Simulation summary

In the lab, unstrained Co1 Ge1 Mn2 (F-43m) shows a saturation moment per atom of 0.7475 μB (polycrystal, 5 K, SQUID).
Q: What does HSE06 give for Co1 Ge1 Mn2 [F4̄3m] (sheared by +4.5% between the [110] and [001] axes) (remark: doubtful: the run may have ended in a false, metastable or unconverged electronic or spin state)?
A: The total magnetic moment per atom is 2.25 μB/atom.

Task: estimate the r2SCAN+rVV10 result for BaCuCmTe3 [Cmcm].
Answer: EFG tensor eigenvalue Vzz for Ba -2.76 ×10²¹ V/m², quadrupole asymmetry parameter for barium 0.64, magnitude of CQ(Ba) 15.8 MHz, Ba NQR frequency ν_NQR (highest line) 8.42 MHz, EFG tensor eigenvalue Vzz for Cu -0.81 ×10²¹ V/m² and quadrupole asymmetry parameter for copper 0.60

Q: What does r2SCAN give for Hf3Ni2Zn [P4/mmm]?
A: The partial DOS of Hf 5d states at EF per eV and Hf atom is 1.05, the partial DOS of Ni 3d states at EF per eV and Ni atom is 0.66 and the partial DOS of Zn 3d states at EF per eV and Zn atom is 0.020.

Q: What does r2SCAN give for Cm₂ReO₅ [I4/m]?
A: The me* is 2.30 m₀.

Task: estimate the LDA result for Cu3Au-type PdCu₃ (under 3 GPa).
Answer: lowest q = 0 optical phonon frequency ν_opt (minus sign if imaginary) 160.1 cm-1

When Li2ZnSnS4 (Pc) is measured, the band gap is 2.87 eV (powder, diffuse reflectance).
Task: estimate the PBEsol result for Li2ZnSnS4 [Pc].
Answer: calculated band gap Eg 2.19 eV

Task: estimate the Boltzmann equation in r2SCAN result for Be2 Te3 Zn1 [I4̄m2] (temperature: 300, grain: 20).
Answer: BTE-calculated mean phonon thermal conductivity κph at room temperature using the r²SCAN functional 20.48 W/m·K, smallest principal value of the lattice thermal conductivity tensor at room temperature from the Boltzmann transport equation with r²SCAN 14.52 W/m·K, lattice thermal conductivity anisotropy ratio κ_max/κ_min at room temperature (BTE, r2SCAN) 1.62, mean fractional phonon linewidth at room temperature from r²SCAN Boltzmann transport calculations 0.54 %, proportion of κL due to wave-like phonon tunnelling at room temperature (Boltzmann equation, r2SCAN) 0.35 % and direction-averaged κL (r2SCAN, 300 K, 20 nm grains) 3.9 W/m·K

Q: What does HSE06 give for KCaCrO4F [P21/c]?
A: The calculated band gap Eg is 4.56 eV.

Task: estimate the r2SCAN+rVV10 result for V₃Sb(110)/Sb₂Se₃(100).
Answer: shortest distance across the interface 2.40 Å and interface dipole barrier -0.984 eV

Task: estimate the r2SCAN+rVV10 with HSE06 band edges result for Cd(Se) in Be1 Cd4 Se5 [I4̄] (8g site at (0.09, 0.82, 0.78), under growth conditions most favorable to the defect).
Answer: E_f(q = +2, EF = E_VBM) -0.38 eV

Q: What does r2SCAN give for Ba3 Cd5 [P6₃/mmc]?
A: The rigidity modulus is 9 GPa and the Young's modulus E is 25 GPa.

Task: estimate the r2SCAN with HSE06 band edges result for Cr(Zn) in Cd1 S3 Zn2 [Cc] (site 4a: 0.0 0.25 0.5).
Answer: number of unpaired electrons per defect of charge +2 2, number of unpaired electrons per defect of charge +1 3, number of unpaired electrons per defect of charge 0 4 and number of unpaired electrons per defect of charge -1 5

Task: estimate the r2SCAN+rVV10 result for Pd(110)/CrN(100) (remark: this method failed a lab check: work of separation).
Answer: W_sep 2.41 J m⁻²

Task: estimate the r2SCAN+rVV10 result for Ge₅Si₂S₃ glass (remark: a learned potential made the glass; this method failed its lab check; its conductivities tend to be low).
Answer: AF thermal conductivity at 600 K 0.318 W/m·K

Task: estimate the HSE06 result for Cs2 Se2 Te1 Ti1 [Cmcm].
Answer: calculated minimum direct energy gap 1.70 eV, calculated band gap with SOC 1.65 eV and calculated lowest direct energy gap with spin–orbit effects 1.65 eV

Task: estimate the LDA result for Co2 Fe2 Ni1 Pt1 [P6mm] (1/1 superlattice) (remark: doubtful).
Answer: spin-orbit-induced magnetic anisotropy energy (positive for an easy axis) -0.297 meV/atom and Ku -4.278 MJ/m³

Q: What does HSE06 give for the (112̄0) surface plane of Co1 La2 O6 Rh1 [R3̄] (film 11.2 angstroms in thickness) (remark: doubtful: it includes the strain energy of another functional's geometry)?
A: The surface formation energy is 0.79 J m⁻².

Task: estimate the HSE06 result for Sn on Si's site next to interstitial Na in diamond cubic Si [Fd-3m].
Answer: binding energy of the complex (positive if bound) for Sn(Si)⁰ + Naᵢ⁺ -> (Sn(Si)–Naᵢ)⁺ 0.11 eV

Q: What does r2SCAN give for V2NiSi [P4/mmm]?
A: The ε2^inter(0.5 eV) is 54, the ε2^inter(0.75 eV) is 41, the ε2^inter(1 eV) is 37, the ε2^inter(1.25 eV) is 32, the ε2^inter(1.5 eV) is 34 and the ε2^inter(2 eV) is 22.

Q: What does r2SCAN with HSE06 band edges give for Si(V) in GaVO₄ (gallium orthovanadate) [C2/m]?
A: The acceptor ionization energy (0/-) is 1.35 eV and the trap depth Ec − Et (0/-) is 2.36 eV.

Q: What does r2SCAN with HSE06 band edges give for F(O) in B10 O21 Pb6 [P1̄] (2i site at (0.45, 0.78, 0.47), under the growth conditions most favorable for the defect)?
A: The E_f(q = +1, EF = E_VBM) is -1.42 eV, the E_f(q = 0, EF = E_VBM) is 1.71 eV and the E_f(q = -1, EF = E_VBM) is 5.88 eV.

Q: What does PET-OMAD-S (machine-learned potential) give for Al1 In2 N4 Sc1 [P2/m]?
A: The Hill shear modulus is 107.6 GPa, the polycrystalline Young's modulus (Hill) is 274.2 GPa, the ν_VRH is 0.274, the speed of sound (longitudinal, polycrystalline) is 7.214 km s⁻¹, the transverse elastic wave velocity in the polycrystal is 4.026 km s⁻¹ and the elastic Debye temperature θD is 596.8 K.

Task: estimate the r2SCAN result for La6RhZn [I4/mmm].
Answer: rigidity modulus 15.6 GPa, Young's modulus E 41.1 GPa, Poisson's ratio (μ) 0.32, calculated density 6.65 g/cm3, B 37.6 GPa and universal anisotropic index 0.37

Q: What does r2SCAN give for Hf2WAl [P4/mmm]?
A: The average QTAIM atomic volume of Hf is 15.4 Å3, the average QTAIM atomic volume of W is 23.8 Å3 and the average QTAIM atomic volume of Al is 19.9 Å3.